First-principles data

According to r2SCAN, MgY2Ag in Fm-3m has a N(E) within ~0.2 eV of EF of 0.928 states/eV per atom, a mean Fermi speed of 3.435 10⁵ m/s and a total-energy difference E − E_P4/mmm of 45.52 meV per atom.
According to r2SCAN+SOC, AgIr7 in P4/mmm has a N(E) within ~0.2 eV of EF of 0.838 states/eV per atom.
According to r2SCAN, TaCrC in P3m1 (+0.75% biaxial strain in the (11-20) plane) has a N(E) within ~0.2 eV of EF of 0.436 states/eV per atom, a mean Fermi speed of 3.983 10⁵ m/s, an elastic strain energy of 2.274 meV per atom and an avg. in-plane stress (+ = tension) of 4.059 GPa.
At the PBEsol+SOC level, HoFe3Cu2 in P6/mmm shows a N(E) within ~0.2 eV of EF of 1.744 states/eV per atom, a largest single-site spin moment (m_max) of 3.414 Bohr magnetons and a maximum absolute m_orb over all atomic sites of 3.963 Bohr magnetons.
According to PBEsol, MgLaNi2P2 in P-3m1 (-0.5% biaxial strain in the (11-20) plane) has a N(E) within ~0.2 eV of EF of 0.471 states/eV per atom, an elastic strain energy of 0.518 meV per atom and an avg. in-plane stress (+ = tension) of -1.129 GPa.
At the r2SCAN level, V3PdCu in I4mm (+3% biaxial strain in the (001) plane) shows a N(E) within ~0.2 eV of EF of 0.803 states/eV per atom, an elastic strain energy of 17.14 meV per atom and an avg. in-plane stress (+ = tension) of 6.990 GPa.
According to PBEsol, Ag2PdSn in P-6m2 has a N(E) within ~0.2 eV of EF of 0.493 states/eV per atom, a mean Fermi speed of 6.910 10⁵ m/s, a polycrystalline shear modulus in the Voigt-Reuss-Hill approximation of 9.90 GPa, an isotropic Young's modulus in the Voigt–Reuss–Hill (VRH) scheme of 28.74 GPa, a C11 of 126.9 GPa and a C12 of 93.39 GPa.
At the r2SCAN+D3(BJ) level, Ba5Ga in P4/mmm shows a N(E) within ~0.2 eV of EF of 1.402 states/eV per atom.
At the HSE12s level, 3R-niobium(IV) selenide (+0.5% biaxial strain in the (0001) plane) shows a N(E) within ~0.2 eV of EF of 0.786 states/eV per atom and a mean Fermi speed of 2.712 10⁵ m/s.
According to LDA, BaAuSn3 in I4mm has a N(E) within ~0.2 eV of EF of 0.293 states/eV per atom.
According to r2SCAN+rVV10, a free-standing 2D crystal of GeSbTe3 in R3m (2 layers) (remark: doubtful) has a N(E) within ~0.2 eV of EF of 0.440 states/eV per atom.
According to OFR2, Zr5Zn in P-62m has a N(E) within ~0.2 eV of EF of 0.939 states/eV per atom.
According to r2SCAN+SOC, Au2Cu2SnSb in I4mm (+2% biaxial strain in the (001) plane, other dimensions held) has a N(E) within ~0.2 eV of EF of 0.290 states/eV per atom.
According to HSE06, a (001) slab of YNi4As2 in P4_2/mnm (3.7 Å film) has a N(E) within ~0.2 eV of EF of 0.439 states/eV per atom.
At the r2SCAN level, Pt5Cu in P4/mmm shows a N(E) within ~0.2 eV of EF of 1.393 states/eV per atom, a polycrystalline shear modulus in the Voigt-Reuss-Hill approximation of 60.22 GPa, an isotropic Young's modulus in the Voigt–Reuss–Hill (VRH) scheme of 167.3 GPa, a C11 of 374.3 GPa, a C12 of 181.2 GPa and a C13 of 216.2 GPa.
At the r2SCAN level, RhPdAg4 in Pmmm shows a N(E) within ~0.2 eV of EF of 0.428 states/eV per atom, a spin polarisation of the electronic states near the Fermi level of -31.67 % and a largest single-site spin moment (m_max) of 0.800 Bohr magnetons.
According to HSE06, ZrMoN in P4/nmm (-0.5% uniaxial strain along [110]) has a N(E) within ~0.2 eV of EF of 0.320 states/eV per atom.
According to r2SCAN+rVV10, MnTaSe3 in P2_1/m (remark: doubtful: it relaxed to a cell whose proportions differ from the given one's by over 8%) has a N(E) within ~0.2 eV of EF of 0.489 states/eV per atom and a largest single-site spin moment (m_max) of 4.187 Bohr magnetons.
According to PBEsol, NiPtPdSi3 in P4mm (at 20 GPa) has a N(E) within ~0.2 eV of EF of 0.266 states/eV per atom.
At the r2SCAN level, PdNiIn in P4/nmm (on the lattice of PdNiGe) shows a N(E) within ~0.2 eV of EF of 0.488 states/eV per atom.
At the LDA level, a (100) slab of RuRh2Pt in I4/mmm (7.6 Å film) shows a N(E) within ~0.2 eV of EF of 1.709 states/eV per atom.
As measured, NpOs2 (Fd-3m) has an ordered moment of 0.4 μB (polycrystal, for Np, Mössbauer hyperfine field). At the HSE06 level, cubic Laves phase NpOs2 shows a N(E) within ~0.2 eV of EF of 0.780 states/eV per atom and a largest single-site spin moment (m_max) of 3.480 Bohr magnetons.
According to r2SCAN+D3(BJ), In2Sb2S3Te3 in P2/m (remark: doubtful) has a N(E) within ~0.2 eV of EF of 0.236 states/eV per atom.
At the SCAN+rVV10 level, a (100) slab of FePt2Ga in I4/mmm (5.8 Å film) shows a N(E) within ~0.2 eV of EF of 0.575 states/eV per atom, a spin polarisation of the electronic states near the Fermi level of -51.21 % and a largest single-site spin moment (m_max) of 3.363 Bohr magnetons.